Crystal & Space group & expt. & Theory & Result \\
\hline
NiAs2O4 & P4_2/mbc, #135 & - & r2SCAN+U & shear elastic modulus 31 GPa; Young's modulus E 81 GPa \\
RhIr3 & I4/mmm & - & r2SCAN meta-GGA & shear elastic modulus 221 GPa; Young's modulus E 549 GPa; Poisson's coefficient ν 0.24; ρ_calc 20.1 g/cm3; bulk modulus B 356 GPa; elastic anisotropy (universal index) 0.22 \\
K3Ca2Cl7 & Cmc2_1, #36 & - & r2SCAN meta-GGA & shear elastic modulus 8.9 GPa; Young's modulus E 23.5 GPa \\
Rb2Pd(NO2)2Cl2 & Cmce, #64 & - & r2SCAN meta-GGA & shear elastic modulus 8.4 GPa; Young's modulus E 21.5 GPa; Poisson's coefficient ν 0.28; ρ_calc 3.25 g/cm3; bulk modulus B 15.4 GPa; elastic anisotropy (universal index) 0.81 \\
Ti3V2Fe10Sn2Ge2Sb & I4/mmm, #139 & - & r2SCAN meta-GGA & shear elastic modulus 86 GPa; Young's modulus E 215 GPa \\
SbTeSe4 & P2/m, #10 & - & r2SCAN+D4 & shear elastic modulus 14 GPa; Young's modulus E 37 GPa \\
La5Sn2Bi & I4/mcm, #140 & - & r2SCAN meta-GGA & shear elastic modulus 25.1 GPa; Young's modulus E 63.0 GPa; Poisson's coefficient ν 0.26; ρ_calc 6.92 g/cm3; bulk modulus B 42.8 GPa; elastic anisotropy (universal index) 0.24 \\
K2VO(P2O7) & P2_12_12_1, #19 & - & r2SCAN+U & shear elastic modulus 19 GPa; Young's modulus E 48 GPa \\
Sc4Se3S2 & C2/m, #12 & - & r2SCAN meta-GGA & shear elastic modulus 44.7 GPa; Young's modulus E 109 GPa; Poisson's coefficient ν 0.22; ρ_calc 4.12 g/cm3; bulk modulus B 65.9 GPa; elastic anisotropy (universal index) 0.44 \\
Cs2MgSnTe4 & I-42m, #121 & - & r2SCAN meta-GGA & shear elastic modulus 9 GPa; Young's modulus E 24 GPa \\
Nb2Mo3 & P4/mmm & - & r2SCAN meta-GGA & shear elastic modulus 88.2 GPa; Young's modulus E 235 GPa; Poisson's coefficient ν 0.33; ρ_calc 9.55 g/cm3; bulk modulus B 234 GPa; elastic anisotropy (universal index) 0.64 \\
Ti5Si4 & Pnma, #62 & Ti5Si4 (P41212): Young's modulus 241 GPa (polycrystal, nanoindentation at 50 mN); Ti5Si4 (tetragonal, P41212): density 4.25 g/cm³ & r2SCAN meta-GGA & shear elastic modulus 101 GPa; Young's modulus E 248 GPa; Poisson's coefficient ν 0.22; ρ_calc 4.30 g/cm3; bulk modulus B 150 GPa; elastic anisotropy (universal index) 0.08 \\
YAuGa & Pnma, #62 & - & r2SCAN meta-GGA & shear elastic modulus 54 GPa; Young's modulus E 137 GPa \\
β-Pb3(PO4)2 & - & bulk modulus 43.93 GPa (trigonal high-pressure phase, 298 K, fit to data at 1.8-6 GPa, extrapolated to zero pressure, compression); Pb3(PO4)2 (low-temperature monoclinic, C2/c): density 7.38 g/cm³ (single crystal, directly measured density) & r2SCAN+rVV10 & shear elastic modulus 14.9 GPa; Young's modulus E 42.3 GPa; Poisson's coefficient ν 0.42; ρ_calc 7.78 g/cm3; bulk modulus B 83.2 GPa; elastic anisotropy (universal index) 11 \\
Sc4CoNi2 & R-3m, #166 & - & r2SCAN meta-GGA & shear elastic modulus 43 GPa; Young's modulus E 111 GPa \\
cubic InAs & F-43m, #216 & shear modulus 31.4 GPa (zincblende, isotropic polycrystal average), Young's modulus 74 GPa & r2SCAN+rVV10 & shear elastic modulus 28.6 GPa; Young's modulus E 74 GPa \\
Ba3Y2WO9 & P-3m1, #164 & - & r2SCAN meta-GGA & shear elastic modulus 73.3 GPa; Young's modulus E 186 GPa; Poisson's coefficient ν 0.27; ρ_calc 6.54 g/cm3; bulk modulus B 132 GPa; elastic anisotropy (universal index) 0.38 \\
BiNiO3 & P2_1/c, #14 & - & r2SCAN+rVV10 & shear elastic modulus 68 GPa; Young's modulus E 180 GPa \\
Co2S3 & Pbcn & Co2S3 (cubic): density 4.8 g/cm³ (298 K) & r2SCAN meta-GGA & shear elastic modulus 105 GPa; Young's modulus E 254 GPa; Poisson's coefficient ν 0.21; ρ_calc 5.26 g/cm3; bulk modulus B 148 GPa; elastic anisotropy (universal index) 0.16 \\
Hg2In3 & R-3m & - & r2SCAN meta-GGA & shear elastic modulus 9 GPa; Young's modulus E 24 GPa \\
Zr2Ti2Co2In5 & P2/m, #10 & - & r2SCAN meta-GGA & shear elastic modulus 61.6 GPa; Young's modulus E 153 GPa; Poisson's coefficient ν 0.24; ρ_calc 7.66 g/cm3; bulk modulus B 99.8 GPa; elastic anisotropy (universal index) 0.29 \\
B1 YN & - & - & r2SCAN meta-GGA & shear elastic modulus 128 GPa; Young's modulus E 308 GPa \\
Zr2SnO2 & I4/mmm & - & r2SCAN meta-GGA & shear elastic modulus 42 GPa; Young's modulus E 113 GPa \\
RbMg4P3 & R-3m, #166 & - & r2SCAN+rVV10 & shear elastic modulus 31 GPa; Young's modulus E 75 GPa \\